Simulation summary

Cd3HgTe4 (space group I-42m) by hybrid DFT (HSE06) => computed band gap 1.15 eV [lab value: Cd0.75Hg0.25Te (alloy, F-43m): optical gap = 1.03 eV (film, electrodeposited, annealed at 300 C, optical absorption)]
ZnBeSi2As4 (space group I-42m) by hybrid DFT (HSE06) => computed band gap 1.15 eV
cubic double perovskite NbAlSr2O6 by hybrid DFT (HSE06) => computed band gap 4.52 eV
Fe2La3Ge7 (space group Cmmm) by DFT (r2SCAN) => computed band gap 0.00 eV
Pt13B2 (space group P-1) by DFT (r2SCAN) => computed band gap 0.00 eV
In2FeS4 (space group I-4) by hybrid DFT (HSE06) => computed band gap 2.52 eV [lab value: In2FeS4 (alloy, Fd-3m): band gap = 1.45 eV (80 K, optical transmission)]
InZnTiHf (space group P4mm), -1.2% biaxial strain in the (001) plane by hybrid DFT (HSE06) => computed band gap 0.00 eV
LiAuP2 (space group C2/m) by r2SCANh => computed band gap 0.84 eV